Computed values

At the LDA level, tetragonal Li2MgCdSb2 (P-4m2, No. 115) shows a volume of 23.3 Å³ per atom.
At the r2SCAN+rVV10 level, rhombohedral Ac2Zn2Te (R-3m, No. 166) shows a volume of 30.2 Å³ per atom.
According to r2SCAN, calcite-type GaBO3 has a volume of 8.6 Å³ per atom. As measured, it has a volume of 8.53 Å³/atom (100 K, diffraction).
At the r2SCAN+SOC level, rhombohedral SnC (R3m, No. 160) shows a volume of 16.1 Å³ per atom.
According to r2SCAN, tetragonal MoPd6Au (P4/mmm, No. 123) has a volume of 15.2 Å³ per atom.
According to SevenNet-l3i5 (machine-learned potential), cubic SrAu2 (Fd-3m, No. 227) has a volume of 23.6 Å³ per atom. Measurements on SrAu2 (Imma) find a volume of 24.15 Å³/atom (diffraction).
According to PET-MAD-S 1.6+D3(BJ) (machine-learned potential), orthorhombic InS (Pnnm, No. 58) (-1.6% biaxial strain in the (001) plane) has a volume of 23.3 Å³ per atom. Measurements on unstrained InS (Pnnm) find a volume of 23.29 Å³/atom (diffraction).
At the r2SCAN+rVV10 level, Y5PdTe4 (I4/m) shows a volume of 28.3 Å³ per atom.
At the r2SCAN level, hexagonal SrMoN2 (P63/mmc, No. 194) shows a volume of 12.3 Å³ per atom.
According to r2SCAN+U, tetragonal FePtSnO6 (P42nm, No. 102) has a volume of 11.2 Å³ per atom.
According to r2SCAN, orthorhombic SnCd3SeTe3 (Amm2, No. 38) has a volume of 32.9 Å³ per atom.
At the PBEsol level, hexagonal TaWIr6 (P-6m2, No. 187) (-2% biaxial strain in the (0001) plane) shows a volume of 14.1 Å³ per atom.
At the r2SCAN+U+rVV10 level, rhombohedral K4VBr6 (R-3c, No. 167) shows a volume of 31.4 Å³ per atom.
According to r2SCAN+SOC, orthorhombic Li2Ga (Cmcm, No. 63) (-2% uniaxial strain along [010]) has a volume of 15.1 Å³ per atom. Measurements on unstrained Li2Ga (Cmcm) find a volume of 15.83 Å³/atom (diffraction).
According to r2SCAN, Sc2HfPt3 (Cmcm) has a volume of 18.6 Å³ per atom.
At the r2SCAN level, Cu5ZnGa2 (I4/mmm) shows a volume of 12.5 Å³ per atom.